Computed values

HSE06 predicts that LiBa2I5 (I4/mcm) has a theoretical bandgap energy of 4.04 eV.
HSE06 gives LiAs3O4Cl2 (#1) a theoretical bandgap energy of 3.85 eV.
HSE06@PBE gives KO3Cl phase II (R3m) a theoretical bandgap energy of 6.76 eV. In the lab, KO3Cl (P21/m) shows a band gap of 8.0 eV (reflection and photoemission yield spectra).
HSE06 gives Lu2CI2 (#115) a theoretical bandgap energy of 0.00 eV.
LDA predicts that AlB2-type ScB2 has a theoretical bandgap energy of 0.00 eV. Experiment gives it a band gap of 0 eV (a metal, no gap).
r2SCAN predicts that GaMg (#123) has a theoretical bandgap energy of 0.00 eV.
r2SCAN predicts that AlRu (#187) has a theoretical bandgap energy of 0.00 eV. Measurements on AlRu (Pm-3m) find a band gap of 0 eV (metallic, no gap).
r2SCAN+rVV10 predicts that orthorhombic VYO3 has a theoretical bandgap energy of 0.23 eV. Measurements on VYO3 (Pnma) find a band gap of 1.7 eV (perovskite, single crystal, RIXS at O K edge).